First-principles data

compound  space group  case  theory  remark  result  observed
BaSr2Te3  P-3m1  -  r²SCAN+rVV10 and r²SCAN  -  strongest infrared line 116 cm-1; strongest infrared line's intensity 550 km/mol; total infrared intensity 913 km/mol; highest polar longitudinal frequency 160 cm-1  -
Fe2Cu2Al3  Cmmm  -  DFT-r2SCAN  -  states at the Fermi level per eV per atom of its element (Fe 3d) 0.49; states at the Fermi level per eV per atom of its element (Cu 3d) 0.059; states at the Fermi level per eV per atom of its element (Al 3p) 0.17  -
tetragonal Ti2CuBi3  P-4m2  -  DFT-r2SCAN  -  shear modulus 44.1 GPa; Young's modulus 113 GPa; Poisson ratio 0.28; density 10 g/cm³; hydrostatic bulk modulus 84.8 GPa; universal anisotropy index 0.46  -
triclinic CrSbO2F6  P-1  -  r²SCAN+U+rVV10  -  shear modulus 16.4 GPa; Young's modulus 39.7 GPa; Poisson ratio 0.21; density 4.23 g/cm³; hydrostatic bulk modulus 21.4 GPa; universal anisotropy index 0.71  -
tetragonal SrMgSb  I4/mmm  under an applied pressure of 8 GPa  HSEsol  -  computed band gap 0.00 eV  -
rutile GeO2  P42/mnm  As on Ge's site next to a vacancy of Ge  DFT-r2SCAN  the host may rearrange around As_Ge–v_Ge(0); As_Ge–v_Ge can rearrange into a lower defect  transition level above valence band (0/-2) 0.46 eV  -
chalcopyrite AgAlS2  I-42d  (110) in-plane biaxial strain of +2.4%  DFT-HSE06  -  computed smallest direct gap 3.086 eV; energy relative to the unstrained cell 8.062 meV/atom; mean in-plane stress, positive in tension 2.502 GPa  unstrained AgAlS2 (I-42d): band gap 3.13 eV (single crystal, room-temperature gap)
olivine-type Mn2SiS4  -  -  DFT-r2SCAN  -  bulk modulus 61 GPa  -